NaTiBr4 (P2/m) / r2SCAN+U+rVV10 / electron mass within layers 12 m_e / electron density of states mass 12 m_e / effective density of conduction states at 300 K 1.1e+21 per cm³ / distance to the next conduction band of its spin 0.00 eV / distance to the conduction bottom of the other spin 0.61 eV / hole mass 4.5 m_e
ScVCo2Sb2 (Pmn2_1) / DFT-r2SCAN / elastic constant (C44) 72.5 GPa / elastic constant (C55) 67.3 GPa / elastic constant (C66) 89.2 GPa
BaNb2O6 (C2/m), under uniaxial strain of -0.8% in the [001] direction / DFT-r2SCAN / lowest optical phonon at the zone centre (negative if imaginary) 83.20 cm⁻¹
TlAgMnSnI6 (R3) / DFT-PBEsol / energy of formation -0.5 eV/atom
CaNi2As2 (P-3m1) / r2SCAN+SOC / computed band gap 0.0 eV; vs experiment: CaNi2As2 (I4/mmm): band gap = 0 eV (a metal, no gap)
Ga9NAs8 (P31m), neutral As_{i} defect, 36-atom cell, chemical potentials of the pure elements / optPBE-vdW (remark: doubtful: it includes the strain energy of another functional's geometry) / defect formation energy 3.1 eV
C14H17N5O (P-1) / r2SCAN+rVV10 / nearest neighbours (C–H) 1.08 Å / nearest neighbours (N–N) 1.30 Å / nearest neighbours (C–N) 1.32 Å / nearest neighbours (O–N) 1.37 Å
MnPaAsO6 (P-31c) / r2SCAN+U / energy of formation -2.4 eV/atom
FeRhPtZn (F-43m) / r2SCAN+SOC / spin magnetisation 0.92 T
C10H8Cl2N2O2 (Cc) / r2SCAN+rVV10 / energy above hull 332 meV/atom / cohesive energy 4.93 eV/atom / density 1.73 g/cm³
FeF2·2H2O (C2/m) / r2SCAN+U+rVV10 / computed band gap 3.1 eV
Mg2AgIn (P4/mmm) / DFT-r2SCAN / energy of formation -0.1 eV/atom